CaErInCl6 (P-31c) | r²SCAN+rVV10 (remark: 4f levels left out) | distance to the convex hull: 29 meV/atom | ρ_calc: 3.23 g/cc
La2ZnS4 (Pnma) | r²SCAN+rVV10 shifted to the HSE06 gap | direct absorption edge (α = 1 μm⁻¹): 3.67 eV | calculated blueshift of the absorption onset from the bandgap: 0.09 eV | direct absorption edge (α = 10 μm⁻¹): 4.04 eV | linear absorption coefficient (direct transitions, 589 nm): 0.00 per μm | ideal solar cell efficiency for a 0.5 μm thick absorber with direct absorption only: 0.6 %
Tb6Ni2Ga (Immm) | r²SCAN | imaginary part of the interband dielectric function at 3 eV: 13 | imaginary part of the interband dielectric function at 5 eV: 5.6
Na2CeNpCl8 (P-1) | r²SCAN+U | 300 K effective density of valence-band states NV: 8.7e+20 cm⁻³ | energy separation to the next valence band of the same spin: 0.12 eV | ΔE to VB top of opposite spin: 2.53 eV
K4VS4 (P4_2/nmc) | r²SCAN+rVV10 shifted to the HSE06 gap | refractive index for 589 nm light polarised normal to the c axis: 2.03 | refractive index n in the crystallographic c direction at λ = 589 nm: 2.11
Li2TlPBr6 (R-3) | PET-OMat-S (machine-learned potential) | compression modulus: 14 GPa
Ba3SrFe2Se9 (P3m1), at 3 GPa | HSE12s (remark: not the ground state) | magnetization M: 0.01 μB/atom
Sr2AlNbO6 (Fm-3m), Se_Nb defect, 1 in 4 | r²SCAN+D3(BJ)-ATM | total spin moment ms of the cell: 1 Bohr magnetons | maximum atom-resolved spin moment: 0.161 Bohr magnetons
(110) Cs3MgH5 surface (I4/mcm), Cs2H2 termination above Cs, from the bulk band edges | r²SCAN | surface ionization potential (IP): 3.60 eV
Mg2SiSe4 (I-42m) | r²SCAN+SOC | spin splitting ΔEVB: 55 meV | energy separation of the spin-split conduction bands: 0.00 meV
(100) Zr2AgAl2 surface (P4/mbm), 9.9 Å film | PBEsol | work function Φ: 3.81 eV
NbMn3Pt12 (P4/mmm) | r²SCAN | volume scaling exponent of the magnetic moment: 0.43 | inverse volume compressibility: 235 GPa
ZrSiO4 (I4_1/amd), Y_Zr-F_O | HSE06 | (+1/0) charge transition level above the VBM: 0.02 eV | (+1/0) charge transition level below the CBM: 6.43 eV
Ba2Sn3O8 (C2/m), K on Ba's site | r²SCAN with HSE06 band edges | zero-phonon energy for electron capture at a centre of charge 0: 2.70 eV | reorganisation energy λ for electron capture by a centre of charge 0: 1.22 eV | mean energy of the phonons coupled to electron capture by a center of charge 0: 51 meV | Huang–Rhys factor S (lower bound, electron capture, q = 0): 24.0 | configuration-coordinate crossing-point barrier for electron capture by the 0 charge state: 0.45 eV | PL peak position for radiative electron capture by the 0 charge state: 1.49 eV
1:2 ordered perovskite Ba3MgNb2O9, Co_Mg defect | r²SCAN with HSE06 band edges (remark: further charges may be stable) | zero-phonon energy for electron capture at a centre of charge +1: 2.25 eV | reorganisation energy λ for electron capture by a centre of charge +1: 0.83 eV | mean energy of the phonons coupled to electron capture by a center of charge +1: 69 meV | Huang–Rhys factor S (lower bound, electron capture, q = +1): 12.0 | configuration-coordinate crossing-point barrier for electron capture by the +1 charge state: 0.61 eV | PL peak position for radiative electron capture by the +1 charge state: 1.42 eV
(10-110) TaSe2 surface (R-3m), a half layer of Se termination above Ta | r²SCAN+rVV10 | outward relaxation of surface Se atoms relative to the slab center: -0.01 Å
Sr3Ir (Cmcm) | r²SCAN+rVV10 | energy barrier for interlayer sliding: 12.39 meV/Å² | interlayer sliding barrier (at the harder gap if there are two): 12.39 meV/Å²
Cs8O3I2 (C2/m) | r²SCAN+rVV10 | cell volume per atom: 43.1 Å³ per atom
Fm-3m erbium antimonide (100) contact to P6_3mc beryllium oxide (10-10) | r²SCAN+rVV10 with HSE06 band edges (remark: this method failed a lab check: a barrier's change between two metals on one substrate; 4f levels left out) | n-type Schottky barrier: 4.61 eV | p-type Schottky barrier: 4.98 eV
BaSi (Cmcm) | r²SCAN+rVV10 | cell volume per atom: 31.1 Å³ per atom; vs experiment: volume = 30.97 Å³/atom (diffraction)
ScPSe2S2 (P-1) | r²SCAN+rVV10 | exfoliation energy: 16.4 meV/Å² | exfoliation energy E_exf: 56 meV/atom | ionisation energy of the monolayer: 6.24 eV | electron affinity EEA of the free-standing monolayer: 4.52 eV
Mg5(BO3)3F (Pnma) | r²SCAN shifted to the HSE06 gap | static refractive index n(0): 1.61 | high-frequency relative permittivity: 2.59 | index of refraction at 589 nm: 1.62 | Δn(λ → ∞): 0.025 | Δn at 589 nm: 0.025 | Abbe value: 83
C14H14Br4O5 (P-1) | r²SCAN+rVV10 | cell volume per atom: 11.3 Å³ per atom
amorphous La57Hf43 oxide | r²SCAN+rVV10 (remark: a learned potential made the glass) | high-frequency dielectric constant ε∞: 4.29 | static dielectric constant ε0: 24.7
Fm-3m Al(100) on Fm-3m ThGe(100) | r²SCAN+rVV10 | interface separation energy: 1.74 J/m^2 | shortest interfacial contact distance: 2.53 Å | contact potential difference (CPD): 0.551 eV
Ta3C2 (P4/mbm) | PET-OMat-S (machine-learned potential) | G_Hill: 111.0 GPa | E_Hill: 292.6 GPa | elastic tensor component C11: 430.6 GPa | elastic tensor component C12: 237.9 GPa | elastic tensor component C13: 169.4 GPa | elastic tensor component C33: 403.6 GPa
AgCuHgSiS4 (I-4), F_S defect | HSE06 | (+1/-1) charge transition level above the VBM: 1.29 eV | (+1/-1) charge transition level below the CBM: 0.17 eV
m-ZrO2, v_O-Al_Zr | HSE06 (remark: the host may rearrange around Al_Zr(+1)) | association energy (positive if bound) for Fermi level at the host's own trapped hole's level: 0.61 eV
3R-WS2 (R3m), +1.2% biaxial strain in the (0001) plane | PET-MAD-S 1.6+D3(BJ) (machine-learned potential) | strain energy per atom: 4.915 meV/atom | avg. in-plane stress (+ = tension): 3.778 GPa
ZrSeS (P3m1), mobile holes (h⁺) | HSE06+SOC | maximum PF/τ at 300 K with a Seebeck coefficient of at least 100 μV/K in magnitude: 8.4 ×10¹⁰ W/(m K² s)
CaRuO3 (Cmcm) | r²SCAN | mean Bader effective charge QB of Ca: 1.58 e | mean Bader effective charge QB of Ru: 1.81 e | mean Bader effective charge QB of O: -1.13 e
fibrous red phosphorus (P) | r²SCAN+rVV10 | calculated band gap: 1.82 eV; vs experiment: P (black phosphorus (orthorhombic), Cmce): band gap = 0.33 eV (4.4 K, scanning tunneling spectroscopy)